Simulation summary

Mg3CoO4 [Cmmm], calculated at 300 K by r²SCAN+U => κ_L along a 28 W m-1 K-1, κ_L along b 26 W m-1 K-1, lattice thermal conductivity along the c axis 31 W m-1 K-1
olivine-type NaTbGeO4, calculated at 600 K by DFT-r2SCAN => κ_L along a 1.9 W m-1 K-1, κ_L along b 2.7 W m-1 K-1, lattice thermal conductivity along the c axis 2.1 W m-1 K-1
RhBO3 [R-3c], calculated at 600 K by DFT-r2SCAN => κ_L 27 W m-1 K-1, lattice thermal conductivity κ_l in the absence of isotopic disorder 27 W m-1 K-1, lattice thermal conductivity at a grain size of 100 nm 16 W m-1 K-1, phonon thermal diffusivity 7.1 mm²/s, C_V 3.83 MJ/(m³ K), heat-capacity-weighted anharmonic linewidth (% of frequency) 1.4
MgCoGaO4 [P4_122], calculated at 300 K by r²SCAN+U => κ_L 53 W m-1 K-1, lattice thermal conductivity κ_l in the absence of isotopic disorder 54 W m-1 K-1, lattice thermal conductivity at a grain size of 100 nm 19 W m-1 K-1, phonon thermal diffusivity 18 mm²/s, C_V 2.99 MJ/(m³ K), heat-capacity-weighted anharmonic linewidth (% of frequency) 0.41
TlCuZrSe3 [Cmcm], calculated at 300 K by DFT-r2SCAN => κ_L 1.1 W m-1 K-1, lattice thermal conductivity κ_l in the absence of isotopic disorder 1.1 W m-1 K-1, lattice thermal conductivity at a grain size of 100 nm 0.97 W m-1 K-1, phonon thermal diffusivity 0.64 mm²/s, C_V 1.66 MJ/(m³ K), heat-capacity-weighted anharmonic linewidth (% of frequency) 5.4; vs observed: thermal conductivity 1.15 W/(m K) (295 K)
WO2F [C2/c], calculated at 600 K by r²SCAN+U => κ_L 5.6 W m-1 K-1, lattice thermal conductivity κ_l in the absence of isotopic disorder 5.6 W m-1 K-1, lattice thermal conductivity at a grain size of 100 nm 5.3 W m-1 K-1, phonon thermal diffusivity 2.2 mm²/s, C_V 2.59 MJ/(m³ K), heat-capacity-weighted anharmonic linewidth (% of frequency) 5.4
KNiGa2(PO4)3·2H2O [C2/c], at 300 K by r²SCAN+U => κ_L 1.5 W m-1 K-1, lattice thermal conductivity κ_l in the absence of isotopic disorder 1.5 W m-1 K-1, C_V 2.24 MJ/(m³ K)
Mn2Si(P2O7)2 [C2/c], calculated at 300 K by r²SCAN+U => κ_L 2.2 W m-1 K-1, lattice thermal conductivity κ_l in the absence of isotopic disorder 2.2 W m-1 K-1, lattice thermal conductivity at a grain size of 100 nm 1.9 W m-1 K-1, phonon thermal diffusivity 1.0 mm²/s, C_V 2.10 MJ/(m³ K), heat-capacity-weighted anharmonic linewidth (% of frequency) 2.6
CaMg5Se6 [C2/m], calculated at 300 K by DFT-r2SCAN => κ_L 3.6 W m-1 K-1, lattice thermal conductivity κ_l in the absence of isotopic disorder 3.6 W m-1 K-1, lattice thermal conductivity at a grain size of 100 nm 2.5 W m-1 K-1, phonon thermal diffusivity 1.9 mm²/s, C_V 1.83 MJ/(m³ K), heat-capacity-weighted anharmonic linewidth (% of frequency) 3.7
CaMn(SeO4)2 [I-4m2], calculated at 300 K by r²SCAN+U => κ_L along a 1.5 W m-1 K-1, κ_L along b 1.5 W m-1 K-1, lattice thermal conductivity along the c axis 1.9 W m-1 K-1
YMoN3 [C2/c], calculated at 600 K by DFT-r2SCAN => κ_L along a 2.7 W m-1 K-1, κ_L along b 2.3 W m-1 K-1, lattice thermal conductivity along the c axis 4.4 W m-1 K-1
Hg2As3Br [C2/c], at 600 K by r²SCAN+rVV10 => κ_L along a 0.60 W m-1 K-1, κ_L along b 0.48 W m-1 K-1, lattice thermal conductivity along the c axis 0.47 W m-1 K-1
CoGa2Se4 [I-4], calculated at 600 K by DFT-r2SCAN => κ_L 4.6 W m-1 K-1, lattice thermal conductivity κ_l in the absence of isotopic disorder 4.6 W m-1 K-1, lattice thermal conductivity at a grain size of 100 nm 2.9 W m-1 K-1, phonon thermal diffusivity 2.7 mm²/s, C_V 1.71 MJ/(m³ K), heat-capacity-weighted anharmonic linewidth (% of frequency) 1.5
ordered Mg0.5Hg0.5Se [P1], calculated at 300 K by r²SCAN+rVV10 => κ_L 0.70 W m-1 K-1, lattice thermal conductivity κ_l in the absence of isotopic disorder 0.71 W m-1 K-1, lattice thermal conductivity at a grain size of 100 nm 0.60 W m-1 K-1, phonon thermal diffusivity 0.47 mm²/s, C_V 1.50 MJ/(m³ K), heat-capacity-weighted anharmonic linewidth (% of frequency) 5.0
MgV5O12 [P1], calculated at 300 K by r²SCAN+U => κ_L 2.2 W m-1 K-1, lattice thermal conductivity κ_l in the absence of isotopic disorder 2.2 W m-1 K-1, lattice thermal conductivity at a grain size of 100 nm 1.9 W m-1 K-1, phonon thermal diffusivity 0.95 mm²/s, C_V 2.27 MJ/(m³ K), heat-capacity-weighted anharmonic linewidth (% of frequency) 3.6
BaGa2O4 [Ama2], at 300 K by DFT-r2SCAN => κ_L 1.2 W m-1 K-1, lattice thermal conductivity κ_l in the absence of isotopic disorder 1.2 W m-1 K-1, lattice thermal conductivity at a grain size of 100 nm 1.1 W m-1 K-1, phonon thermal diffusivity 0.58 mm²/s, C_V 2.05 MJ/(m³ K), heat-capacity-weighted anharmonic linewidth (% of frequency) 6.5